Computed values

[DFT-r2SCAN] K2MgB4N4H20 [I41/a]: average volume per atom = 10 A^3/atom [experiment: volume = 10.09 Å³/atom (298 K, diffraction)]
[r²SCAN+rVV10] ordered Mg0.25Hg0.5Cd0.25S(001) slab [I-42m], terminated by a half layer of Hg over 2 S, from the bulk band edges: conduction band minimum below the vacuum level = 4.9 eV
[DFT-r2SCAN] Ru5Si4Zr [P4/mmm]: cell parameter a = 2.943 Å, length of lattice vector c = 15.38 Å, mass density = 8.835 g cm⁻³, average nearest-neighbour interatomic distance = 2.526 Å, minimum distance from Zr to its nearest neighbors = 2.861 Å, longest Zr–neighbour distance in the first coordination sphere = 3.265 Å
[vdW-DF2] NbMo3S4Se4 [P-6m2]: K_0 = 42 GPa
[DFT-r2SCAN] GaHfPtRu [I-4m2]: Re ε_r at 633 nm wavelength = 14, ε_2 at 633 nm = 18
[DFT-r2SCAN] AgAu9In2 [P4/mmm] (remark: metallic, and in good metals electrons carry most of the heat): bulk-to-shear modulus ratio = 8.97, compressional wave velocity = 3.06 km/s, v_t = 0.95 km/s, average acoustic velocity = 1.09 km/s, Debye characteristic temperature = 123 K, κ_L,min = 0.40 W m-1 K-1
[DFT-r2SCAN] Cu2Gd [Imma]: K_0 = 84 GPa
[DFT-HSE06] NaCl-type erbium monophosphide, holes: Seebeck coefficient (1e+18 cm⁻³ doping, 900 K) = -14 μV/K, Seebeck coefficient (1e+19 cm⁻³ doping, 900 K) = -13 μV/K, Seebeck coefficient (1e+20 cm⁻³ doping, 900 K) = -8 μV/K, Seebeck coefficient (1e+21 cm⁻³ doping, 900 K) = 36 μV/K
[DFT-PBEsol] disodium diselenide [P-62m]: ΔE_f = -0.8 eV atom⁻¹ [experiment: formation enthalpy = -194.2 kJ/mol]
[r²SCAN+U+rVV10] Br6KPuV [P-31c]: average volume per atom = 34 A^3/atom
[DFT-HSE06] Tl2Bi2USe6 [C2/m]: calculated E_gap = 1.9 eV
[DFT-r2SCAN] TaCrGaC [P63mc]: ΔE_f = -0.3 eV atom⁻¹